Experimental results

- TbGeAu (P63mc, Z = 2, single crystal, 295 K, single-crystal X-ray diffraction): unit cell volume (experimental) 123.9 Å³
- LaAlO3 (perovskite, R-3c, Z = 6, hexagonal axes): unit cell volume (experimental) 326.7 Å³
- MnPd3 (I4/mmm, 16 atoms per cell, diffraction): unit cell volume (experimental) 237.3 Å³
- FeSb (NiAs type, P63/mmc, Z = 2, Fe-rich side of the phase field): unit cell volume (experimental) 74.83 Å³
- Dy(HO)3 (P63/m, Z = 2): unit cell volume (experimental) 122.4 Å³
- CsCu2Cl3 (Cmcm, Z = 4, diffraction): unit cell volume (experimental) 631.6 Å³
- CuAlO2 (R-3m, hexagonal axes, 12 atoms per cell, 295 K, powder X-ray diffraction): unit cell volume (experimental) 119.7 Å³
- Yb4As3 (anti-Th3P4 type, I-43d, Z = 4, powder, Guinier X-ray diffraction): unit cell volume (experimental) 679.4 Å³